Values from experiment

| composition | conventional cell volume [Å³], experimental |
|---|---|
| Eu3InP3 (Pnma, Z = 4, 140 K, diffraction) | 732.5 |
| Mg2In (Fe2P type, P-62m, Z = 3) | 202.6 |
| LiGaS2 (Pna21, 16 atoms per cell, powder X-ray diffraction) | 318.8 |
| TbOBr (P4/nmm, 6 atoms per cell) | 124.4 |
| Li2AgBi (F-43m, 16 atoms per cell, diffraction) | 305.6 |
| PrInS2O (P4/nmm, 10 atoms per cell, 300 K, diffraction) | 203.5 |
| CeAgMg (P-62m, 9 atoms per cell, X-ray diffraction) | 229.5 |
| CeCoSi3 (BaNiSn3 type, I4mm, 10 atoms per cell) | 163.6 |
| AuCd (B2 (CsCl type), Pm-3m, Z = 1, 670 K) | 37.26 |
| SmPO4 (P21/c, Z = 4, diffraction) | 284.4 |
| Ta5Ge3 (β, Mo5Si3 type, I4/mcm, Z = 4) | 516 |
| PuCo2 (Fd-3m, Z = 8, X-ray diffraction) | 355 |
| P2H12PbC4S4O4 (Pbcn, 108 atoms per cell, 296 K, diffraction) | 1507 |
| HfPd2 (MoSi2 type, I4/mmm, 6 atoms per cell) | 100 |
| NpSe (NaCl type, Fm-3m, 8 atoms per cell) | 195.5 |
| Ca3TaGa3Si2O14 (P321, 23 atoms per cell, single crystal, 100 K, single-crystal X-ray diffraction) | 282.7 |
| GaAs (F-43m, Z = 4, 300 K) | 180.4 |
| NiO (α, NaCl type, Fm-3m, 8 atoms per cell) | 73.8 |
| Yb3SiO (Pnma, Z = 4, diffraction) | 424.1 |
| LiCdBO3 (hexagonal, P-6, Z = 3, single crystal, X-ray diffraction) | 195.9 |
| HoOBr (P4/nmm, Z = 2) | 121 |
| Ca3(PO4)2 (γ (tuite structure), R-3m, hexagonal axes, Z = 3, synthetic) | 445.5 |
| LiH6BrO7 (P63mc, Z = 2, 296 K, diffraction) | 295.1 |
| ThC (NaCl type, Fm-3m, 8 atoms per cell) | 151 |